SnWO₄ (100) with a Zr₃GeO₈ (101) overlayer | r2SCAN+rVV10 | work of separation W_sep: 1.25 J/m² | shortest distance across the interface: 2.04 Å | interface dipole potential step ΔV: -0.95 eV
CsHIF₇ (P1̄, no. 2) | DFT (r2SCAN) | C11: 18.4 GPa | C12: 9.3 GPa | C13: 11.6 GPa | C22: 24.8 GPa | C23: 8.5 GPa | C33: 24.6 GPa
C₄₂H₂₂N₈O₂ (C2, no. 5) | r2SCAN+rVV10 | volume per atom: 11 A^3/atom
SrGeO₃ (C2/c, no. 15) | DFT (r2SCAN) | electron effective mass me* at 13° from c: 0.38 m_e | effective mass of electrons along the crystallographic b axis: 0.46 m_e | electron effective mass at 13° from the normal to the bc plane: 0.47 m_e
Co3RuS8 (R-3) | DFT (r2SCAN) | logarithmic volume derivative of the magnetic moment: 1.14 | modulus of hydrostatic compression: 127 GPa
ordered MoTe₁.₅Se₀.₅ (P6̄m2, no. 187), at 600 K | r2SCAN+rVV10 | phonon frequency at which cumulative κ_lat reaches 50% of the total: 56 cm-1 | phonon frequency at which cumulative κ_lat reaches 90% of the total: 103 cm-1
Ca₂CrRuO₆ (C2/m, no. 12) | r2SCAN+U | C11: 310 GPa | C12: 105 GPa | C13: 148 GPa | C22: 308 GPa | C23: 120 GPa | C33: 311 GPa
Ca₄SiN₄ (P2₁/c, no. 14) | DFT (r2SCAN) | ε∞: 5.24 | ionic part of the relative permittivity: 9.79 | optical refractive index: 2.29 | birefringence δ: 0.072 | reflectivity below the band gap: 0.154 | clamped-ion polarisability: 18.7 Å³ per formula unit
non-crystalline Nb-Ti-Ta-O (cation ratio Nb:Ti:Ta = 57:37:6) | r2SCAN+rVV10 (remark: a learned potential made the glass) | mean Born effective charge of niobium: 6.53 e | mean Born effective charge of oxygen: -2.66 e | mean Born effective charge of tantalum: 6.39 e | mean Born effective charge of titanium: 5.41 e
Cd₂SnSiAs₄ (I4̄, no. 82) | hybrid DFT (HSE06) | calculated energy gap: 0.9 eV
CuTe (P3̄m1, no. 164) | r2SCAN+rVV10 | unscreened free-electron (Drude) plasma energy: 4.68 eV | smallest principal value of unscreened ħω_p: 2.62 eV | lowest plasmon excitation energy: 2.83 eV | energy width of the transparent range above the plasmon: 0.00 eV | −Re(ε)/Im(ε) at a wavelength of 633 nm: 1.2 | percentage of solar radiation absorbed by an opaque slab: 44 %
Ca₃Pb₂SnTe₆ (C2/m, no. 12), (130) slab | r2SCAN+rVV10 | specific surface energy: 0.5 J/m²
Hf₃Si₂ (100) with a FeNi₃ (100) overlayer | r2SCAN+rVV10 | work of separation W_sep: 4.55 J/m² | shortest distance across the interface: 2.27 Å | CPD: 0.575 eV
Ba2Cu3MgF14 (P-1) | DFT (r2SCAN) | magnetization M: 0.0 μB/atom
PtTeSe4 (C2/m), sheet, 2 layers | DFT (LDA) | energy of cleavage: 0.5 J/m²
NaHg₂O₂I (P6₂22, no. 180) | DFT (r2SCAN) | volume per atom: 22 A^3/atom; vs measured: volume = 21.50 Å³/atom (diffraction)